| Formula | Symmetry | System | experimental value | Method | Atomic volume [Å3/atom] |
|---|---|---|---|---|---|
| CdZn$_{3}$Se$_{3}$Te | Cm | - | - | WC | 25.9 |
| Ra$_{3}$RhO$_{6}$ | C2/m | - | - | r²SCAN | 17.8 |
| Na$_{3}$ScF$_{6}$ | P2$_{1}$/c | - | volume = 13.20 Å³/atom (diffraction) | r²SCAN | 12.9 |
| Ba$_{3}$HfTa$_{4}$O$_{15}$ | Pc | - | - | r²SCAN | 14.1 |
| Cr$_{6}$S | P-31m | - | - | GAM | 12.1 |
| Be$_{2}$Si$_{2}$P$_{3}$Bi | C2 | - | - | PET-OMAD-S (machine-learned potential) | 18.5 |
| Nb$_{2}$Mo$_{3}$Se$_{10}$ | Cm | at 3 gigapascals | - | r²SCAN+D3(BJ) | 19.8 |
| PtGaSi | F-43m | - | - | r²SCAN | 16.6 |
| Na$_{3}$HgF$_{6}$ | R3 | at 12 gigapascals | - | HSE12s | 11.8 |
| Sc$_{3}$RhGa$_{3}$ | C2/m | - | - | r²SCAN | 18.8 |
| MgHfAu$_{4}$Zn$_{2}$ | P4/mmm | - | - | GGA-PBEsol | 16.8 |
| Rb$_{3}$TbY$_{2}$S$_{6}$ | C2/m | - | - | r²SCAN+rVV10 | 27.0 |
| Na2Cr3Hf4Si3O24 | P1 | - | - | r²SCAN | 15.5 |
| Sn$_{2}$TeSe | P2$_{1}$/c | - | - | r²SCAN+rVV10 | 29.7 |
| TaMnRu$_{2}$ | P4/mmm | - | - | r²SCAN | 14.7 |
| RbPbScBr$_{6}$ | P-31c | - | - | r²SCAN+rVV10 | 36.9 |